{"compound": "strontium phosphide Sr4P3", "space_group": "I-43d, no. 220", "method": "r²SCAN+rVV10", "absorption of a small sphere in water (400 to 700 nm) [μm²/μm³]": 3.0, "absorption of a small sphere in water (700 to 1350 nm) [μm²/μm³]": 14}
{"compound": "Sb2Se2S", "space_group": "R-3m", "system": "Cd on Sb's site", "method": "a hydrogen-like model (on r²SCAN+rVV10's band mass)", "remark": "a hydrogen-like estimate", "defect's acceptor level, above the valence-band top [eV]": 0.00, "defect's deepest level, from the nearer band edge [eV]": 0.00}
{"compound": "AgAlSe2", "space_group": "P42/m", "system": "at 300 K", "method": "r²SCAN+rVV10", "median speed (heat carriers along the best direction) [km/s]": 2.5, "median lifetime (heat carriers along the best direction) [ps]": 4.6}
{"compound": "calcium yttrium titanium oxide Ca3YTi4O12", "space_group": "Pm, no. 6", "method": "r2SCAN meta-GGA", "formation energy [eV/atom]": -3.5}
{"compound": "ScFeRhSi2", "space_group": "I-4m2", "method": "r2SCAN meta-GGA", "states at the Fermi level [per eV per atom]": 0.43}
{"compound": "NbFeB3", "space_group": "Cmcm", "method": "r2SCAN meta-GGA", "electrons per atom (filled shells, Nb 4d)": 4.1, "band centre from the Fermi level (filled shells, Nb 4d) [eV]": -4.61, "electrons per atom (filled shells, Fe 3d)": 6.7, "band centre from the Fermi level (filled shells, Fe 3d) [eV]": -2.73, "electrons per atom (filled shells, B 2p)": 2.5, "band centre from the Fermi level (filled shells, B 2p) [eV]": -5.75}
{"compound": "rutile GeO2", "space_group": "P42/mnm, no. 136", "method": "DFT-LDA", "lowest optical phonon at the zone centre (negative if imaginary) [cm⁻¹]": 150.4, "mean electronic relative permittivity": 4.318, "long-wavelength refractive index (mean over directions)": 2.078, "birefringence (extraordinary less ordinary index)": 0.077, "observed": "electronic permittivity = 4.1 (in the basal plane), refractive index = 2.05 (tetragonal, rutile); GeO2 (hexagonal, P3121): size of the birefringence = 0.04"}
{"compound": "SrCaTeO5", "space_group": "Cm", "method": "PBE0", "calculated smallest direct gap [eV]": 5.210}
{"compound": "LaMgPd2Si2", "space_group": "P-3m1", "method": "r2SCAN meta-GGA", "quadrupole coupling size (Mg) [MHz]": 3.90, "highest NQR line (Mg) [MHz]": 1.17, "field gradient Vzz (Pd) [×10²¹ V/m²]": 3.24, "field gradient's asymmetry (Pd)": 0.00, "quadrupole coupling size (Pd) [MHz]": 51.7, "highest NQR line (Pd) [MHz]": 15.5}
{"compound": "Ca-Ag-In compound Ca2AgIn", "space_group": "P4/mmm, no. 123", "method": "r2SCAN meta-GGA", "states at the Fermi level per eV per atom of its element (Ca 3d)": 0.48, "states at the Fermi level per eV per atom of its element (Ag 4d)": 0.052, "states at the Fermi level per eV per atom of its element (In 5s)": 0.031, "states at the Fermi level per eV per atom of its element (In 5p)": 0.87}
{"compound": "Cr2Al", "space_group": "I4/mmm", "method": "r2SCAN meta-GGA", "nearest neighbours (Cr–Cr) [Å]": 2.51, "nearest neighbours (Cr–Al) [Å]": 2.63}
{"compound": "strontium rhenium oxide Sr4Re6O19", "space_group": "P-3m1, no. 164", "method": "r2SCAN meta-GGA", "share of the positive part of the expansion at 300 K that modes with a negative Grüneisen parameter cancel, by r2SCAN [%]": 4, "mean linear thermal expansion at 300 K in the full quasi-harmonic approximation by r2SCAN [10⁻⁶/K]": 4.3}